Calculated properties

Formula; Space group; System; Functional; Remark; Result; observed
Pb2Cd3(SeO3)4I2; P2/c, monoclinic; -; r²SCAN; -; "Vzz at the Pb nucleus -9.65 ×10²¹ V/m²; quadrupole asymmetry parameter for lead 0.44; Vzz at the I nucleus -6.69 ×10²¹ V/m²; quadrupole asymmetry parameter for iodine 0.69; I quadrupolar coupling constant CQ (absolute value) 111 MHz; highest I NQR frequency 31.0 MHz"; -
MgMnFeS3; P4/nmm, tetragonal; -; r2SCAN+rVV10; -; formation enthalpy -1.1 eV per atom; -
Sc3Se4; C2/m, monoclinic; -; r²SCAN; -; "Sc 3d orbital occupancy per atom 1.8; Se 4p orbital occupancy per atom 4.7; mean energy of the filled selenium 4p states measured from the Fermi level -4.12 eV"; -
LaGaSn2; P4/mmm, tetragonal; -; r²SCAN; -; formation enthalpy -0.6 eV per atom; -
Y4AgIn; P4/mmm; -; r²SCAN; -; "Vzz at the Ag nucleus -2.23 ×10²¹ V/m²; quadrupole asymmetry parameter for silver 0.00; Vzz at the In nucleus -6.96 ×10²¹ V/m²; quadrupole asymmetry parameter for indium 0.00; In quadrupolar coupling constant CQ (absolute value) 130 MHz; highest In NQR frequency 21.7 MHz"; -
Y7CoI12; R-3, rhombohedral; -; r2SCAN and r2SCAN+rVV10; -; total (electronic + ionic) dielectric constant 10; -
BiGeTe3; C2/m, monoclinic; -; r2SCAN+rVV10; -; "absorptance averaged over the solar spectrum in the opaque limit 38 %; light transmittance τv of a 10 nm layer 10 %; width of the photon-energy range with hyperbolic dispersion 0.00 eV; absorptive part ε2 of the interband dielectric function averaged from 800 to 2500 nm 23"; -
Zr6InBi; Pm-3, cubic; -; r²SCAN; -; DOS within ~0.4 eV of EF 1.179 states/eV per atom; -
La12Ga9Ge11; Amm2; -; r²SCAN; -; formation enthalpy -0.9 eV per atom; -
Sc3RhPt2Ga3; P-62m, hexagonal; -; r²SCAN; -; "average QTAIM atomic volume of Sc 10.5 Å3; average QTAIM atomic volume of Rh 20.8 Å3; average QTAIM atomic volume of Pt 25.5 Å3; average QTAIM atomic volume of Ga 16.5 Å3"; -
FeCrTeO6; P42nm, tetragonal; calculated at 300 K; r2SCAN+U; -; "median free path ℓ of the phonons that carry heat 100 nm; median speed of heat-carrying phonons 4.2 km s⁻¹; median lifetime of the phonons responsible for heat conduction 20 ps"; -
Y3Bi2Te; P-3m1, trigonal; -; r2SCAN+rVV10; -; "Vzz at the Bi nucleus 2.60 ×10²¹ V/m²; quadrupole asymmetry parameter for bismuth 0.00; Bi quadrupolar coupling constant CQ (absolute value) 26.5 MHz; highest Bi NQR frequency 4.42 MHz; Vzz at the Te nucleus -3.19 ×10²¹ V/m²; quadrupole asymmetry parameter for tellurium 0.00"; -
Cs2ZrBi2; Ibam; -; r2SCAN+rVV10; -; effective mass of electrons 3.00 m_e; -
Zr3FeAl3Sn2; P-62m, hexagonal; -; r²SCAN; -; "Zr 4d projected DOS at the Fermi level (states/eV per Zr atom) 0.77; Fe 3d projected DOS at the Fermi level (states/eV per Fe atom) 0.75; Al 3p projected DOS at the Fermi level (states/eV per Al atom) 0.14; Sn 5s projected DOS at the Fermi level (states/eV per Sn atom) 0.008; Sn 5p projected DOS at the Fermi level (states/eV per Sn atom) 0.078"; -
TaNb14Pt; Cmmm, orthorhombic; -; r²SCAN; metallic, and in good metals electrons carry most of the heat; "ratio of bulk modulus to shear modulus 4.54; longitudinal sound velocity vL 4.94 km s⁻¹; transverse acoustic velocity 2.04 km s⁻¹; Debye sound velocity vD 2.31 km s⁻¹; Debye characteristic temperature 263 K; minimum lattice thermal conductivity 0.74 W/m·K"; -
ZnAl2Se2S2; C2, monoclinic; -; r²SCAN; -; "largest linear electro-optic coefficient 2.06 pm/V; largest EO figure of merit n³r 24.6 pm/V; largest electro-optic n³r normalised to the permittivity along the field 3.04 pm/V"; -
TaRu4Au; F-43m, cubic; lattice parameters set to TaFe4Au values; PBEsol+DMFT; -; calculated VBM–CBM gap 0.0 eV; -
Hf4IrCu; P4/mmm, tetragonal; -; r²SCAN; -; absorptive part ε2 of the interband dielectric function averaged from 800 to 2500 nm 44; -
SrCaPtAg; F-43m; -; r²SCAN; -; DOS(EF) 0.56 per eV per atom; -
LaCuSn2; Cmcm, orthorhombic; -; r²SCAN; -; DOS within ~0.2 eV of EF 0.268 states/eV per atom; -
Cs2UO2Se2; C2/m, monoclinic; -; r2SCAN+rVV10; -; "root-mean-square displacement of oxygen atoms along a at 298 K 0.113 Å; rms displacement u_rms of O along [010] at T = 298 K 0.133 Å; rms displacement of O along c at 298 K 0.149 Å; root-mean-square displacement of selenium atoms along a at 298 K 0.146 Å; rms displacement u_rms of Se along [010] at T = 298 K 0.106 Å; rms displacement of Se along c at 298 K 0.113 Å"; -
ilmenite CdSnO3; R-3; -1.2% uniaxial strain along [1-100]; r²SCAN; -; "energy relative to the unstrained structure 1.051 meV per atom; σ_uniaxial (tensile > 0) -2.143 GPa"; -
Zr2NiZn; P4/mmm, tetragonal; -; r²SCAN; metallic, and in good metals electrons carry most of the heat; "ratio of bulk modulus to shear modulus 3.07; longitudinal sound velocity vL 4.88 km s⁻¹; transverse acoustic velocity 2.32 km s⁻¹; Debye sound velocity vD 2.61 km s⁻¹; Debye characteristic temperature 300 K; minimum lattice thermal conductivity 0.79 W/m·K"; -
PtSi; Cmcm, orthorhombic; -; PBEsol + spin-orbit coupling; -; "intraband plasma frequency Ωp 3.0 eV; vF,rms 0.55 ×10⁶ m/s; Allen–Dynes logarithmically averaged phonon energy 11 meV; coupling-weighted RMS phonon energy 22 meV; product λ⟨ω²⟩ of electron-phonon coupling strength and mean-square phonon energy 100 meV²; phonon energy ħω where cumulative λ(ω) reaches λ/2 10 meV"; PtSi (Pnma): plasma energy 3.69 eV (film, IR ellipsometry)